First-principles data

ilmenite iron(II) titanate (space group R3̄, No. 148) was studied in RPBE, where its volume equals 10.9 Å³ per atom. In the lab, FeTiO3 (R-3) shows a volume of 10.53 Å³/atom (diffraction). Within r2SCAN+rVV10, monoclinic In₃AsS₃ (space group Cm, No. 8) is found to have an elastic constant (C46) of 3.6 GPa. Within r2SCAN+rVV10, Pm3̄m Ti₃AlC(110)/Imma MgB₇(010) is found to have a shortest distance across of 2.12 Å and an interface dipole of -0.39 eV. tetragonal La₄NdRu₄As₂P₂O₆ (space group I4mm, No. 107) was studied in r²SCAN (remark: 4f moments left out), where its net magnetic moment equals 0.00 μB per atom. Within r2SCAN+rVV10, monoclinic RaLa₂Br₈ (space group C2/m, No. 12) is found to have a calculated least direct gap with spin-orbit coupling of 3.47 eV. orthorhombic Fr₂SnO₃ (space group Cmcm, No. 63) was studied in r²SCAN, where its energy above hull equals 0.0 meV/atom, its density equals 7.51 g/cm³ and its formation energy with spin-orbit coupling equals -1.678 eV/atom. Within r2SCAN+rVV10, orthorhombic CsMgPuSe₃ (space group Cmcm, No. 63) is found to have a nearest neighbours (Mg–Se) of 2.53 Å, a nearest neighbours (Pu–Se) of 2.94 Å and a nearest neighbours (Cs–Se) of 3.64 Å. Within r2SCAN with HSE06 band edges, Cl on O's site in Ag2SeO3 (space group P21/c) (site 4e at 0.27 0.53 0.31) is found to have a unpaired electrons (charge +1) of 0.00, a unpaired electrons (charge 0) of 1 and a unpaired electrons (charge -1) of 0.00. rhombohedral Ca₂IrGa (space group R3m, No. 160) was studied in r2SCAN+rVV10, where its bulk modulus equals 34 GPa. Within r2SCAN+rVV10 shifted to the HSE06 gap, monoclinic In₂HfSe₃ (space group P2₁/m, No. 11) is found to have a calculated onset above band gap of 0.56 eV, an onset of direct absorption at 10 per μm of 1.77 eV, a direct absorption at 589 nm of 27 per μm and an efficiency of an ideal solar cell 0.5 μm thick by direct absorption of 0.5 %. Within r2SCAN+rVV10, Cmcm Ta₃N₅(001)/I4/mmm K₂HgO₂(110) is found to have a work of separation of 1.59 J/m², a shortest distance across of 2.16 Å and an interface dipole of 2.50 eV. Within PET-OMAD-S (machine-learned potential), defect chalcopyrite mercury indium selenide is found to have a shear modulus (Hill average) of 16.51 GPa, a Young's modulus (Hill average) of 41.50 GPa, an elastic constant C11 of 39.42 GPa, an elastic constant C12 of 20.45 GPa, an elastic constant C13 of 22.78 GPa and an elastic constant C33 of 46.41 GPa.